Simulation summary

HSE gives the (001) surface of CdZnSe2 (P-4m2) (ending in half a plane of Zn over Se, from the bulk band edges) a conduction band minimum below the vacuum level of 4.12 eV.
HSE predicts that YAuO2 (P63/mmc) has an enthalpy of formation of -2.33 eV/atom.
r2SCAN+rVV10 gives SmBr₃ (Cmcm, No. 63) a bulk/shear modulus ratio of 1.75, a longitudinal elastic wave velocity (v_l) of 2.90 km s⁻¹, a transverse acoustic velocity of 1.65 km s⁻¹, a Debye velocity of 1.84 km s⁻¹, a characteristic Debye temperature Θ of 178 K and a minimum lattice thermal conductivity of 0.36 W/m·K.
r2SCAN+rVV10 predicts that Tl3La2PmS6 (C2/m) has a ΔE(VB1–VB2) of 1.04 eV.
r²SCAN gives Cu₂MgMn₃O₈ (P4₃32, No. 212) a distance to the convex hull of 0.0 meV/atom, an energy of cohesion of 4.88 eV/atom and a D_calc of 5.25 g/cm3.
r²SCAN predicts that Ba₃PdIn₂ (C2/c, No. 15) has a ρ × λ (worst axis) of 90.2 ×10⁻¹⁶ Ω m².
r2SCAN+U predicts that CrZrO4 (P2/c) has an E(VB) − E(VB−1) in the spin channel of the valence-band maximum of 0.30 eV.
r2SCAN+rVV10 predicts that a PdTe₂ contact to ZrSe₃ monolayer has a work per unit area to rigidly separate the interface of 0.289 J/m², an interfacial spacing of 3.46 Å, a work function Φ of the contact of 4.80 eV and a vacuum-level shift ΔE_vac upon sheet adsorption of 0.143 eV.
r²SCAN predicts that Hf₃ZrO₈ (P1, No. 1) has a root-mean-square displacement of hafnium atoms along a at 298 K of 0.053 Å, a root-mean-square displacement of hafnium atoms along b at 298 K of 0.053 Å, an rms vibrational amplitude of hafnium in the c direction at 298 K of 0.052 Å, a root-mean-square displacement of zirconium atoms along a at 298 K of 0.054 Å, a root-mean-square displacement of zirconium atoms along b at 298 K of 0.055 Å and an rms vibrational amplitude of zirconium in the c direction at 298 K of 0.053 Å.
r²SCAN predicts that MoNiP₂ (P6₃/mmc, No. 194) has a T_c using a Morel–Anderson pseudopotential μ* of 0.10 of 0.00 K and a T_c using a Morel–Anderson pseudopotential μ* of 0.16 of 0.00 K.
r²SCAN predicts that a (001)-oriented surface of Ag₃SeF₈ (C222, No. 21) (top layer AgF₂, then Ag and, on the other side, top layer Ag, then 2 F) has an isotropic part of the mean tensile surface stress of -0.4 N/m.
r2SCAN shifted to the HSE06 gap predicts that La₁₁Mn₃C₁₈ (R3̄, No. 148) has a calculated onset–gap separation (E_onset − E_gap) of 0.13 eV, a direct-transition absorption onset at α = 10 × 10⁴ cm⁻¹ of 1.28 eV, a coefficient of direct absorption for 589 nm light of 52 per μm and an ideal solar cell efficiency for a 0.5 μm thick absorber with direct absorption only of 23.0 %.
r²SCAN gives Hg₄Zn₅CdS₆Te₄ (Cm, No. 8) a mean atomic volume of 26.1 Å3/atom.
r²SCAN predicts that a (001)-oriented film of EuCrO₃ (~8 Å thick, outermost O replaced by S) has a highest spin moment of any atom of 6.329 Bohr magnetons.
HSE06 with spin–orbit coupling predicts that Ga₄Sb₃As (P4̄3m, No. 215) has a thermopower of the undoped material at 300 K assuming DOS-proportional scattering of -424 μV/K, a thermopower of the undoped material at 600 K assuming DOS-proportional scattering of -244 μV/K and a thermopower of the undoped material at 900 K assuming DOS-proportional scattering of -180 μV/K.
r²SCAN predicts that Ba₃Ag₂Sn₄ (C2/m, No. 12) has a color coordinate L* of 71, a redness (a*) of 1, a colour coordinate b* of 3 and a C* of 3.
r²SCAN gives Ti2PtIn (P4/mmm) a D(E_F) of 0.56 per eV per atom.
r2SCAN+rVV10 predicts that Ga2GeCl8 (C2/m) has a m* of holes at 2° from the normal to (100) of 1.6 m0, a m_h* along b of 6.8 m0 and a hole effective mass at 2° from the c axis of 7.5 m0.
Experiment gives Ce2NiGa12 (P4/nbm) a volume of 18.83 Å³/atom (298 K, diffraction). r²SCAN gives Ce₂NiGa₁₂ (P4/nbm, No. 125) a mean atomic volume of 18.6 Å3/atom.
In the lab, LaCo4Ga (alloy, P6/mmm) shows an ordered moment of 1.2 μB (for Co, 293 K, neutron powder diffraction). r²SCAN gives LaCo₄Ga (Cmmm, No. 65) a D(E) averaged from about 0.4 eV below to about 0.4 eV above E_F of 0.825 states/eV per atom, a degree of spin polarisation around E_F of -33.84 %, a maximum zone-centre vibrational frequency of the computational cell of 263.4 cm-1 and a highest spin moment of any atom of 1.824 Bohr magnetons.
HSE06+BSE gives K₂PF₅ (I4mm, No. 107) a binding energy E_b of the lowest-energy direct exciton of 2.526 eV, a first bright exciton energy E_X of 4.009 eV and a refractive index n at 589 nm with electron-hole interaction of 1.605.
r²SCAN predicts that the 121Sb Mössbauer spectrum of Pd₅TlSb (P4/mmm, No. 123) has a chemical isomer shift of antimony with respect to InSb of 2.18 mm/s, an e²qQ for Sb of 1.69 mm/s, an EFG V_zz (Sb) of -3.85 ×10²¹ V/m² and an asymmetry parameter η of the Sb EFG tensor of 0.00.
In experiments on Co2MnSi (Fm-3m), the volume is 11.09 Å³/atom (diffraction). r²SCAN predicts that Co2MnSi (P4/mmm) has a mean atomic volume of 10.9 Å3/atom.
LDA gives CaMgS₂ (P4/mmm, No. 123) (remark: doubtful: it includes the strain energy of another functional's geometry) an energy per atom referenced to the R3̄m structure of 48.67 meV/atom.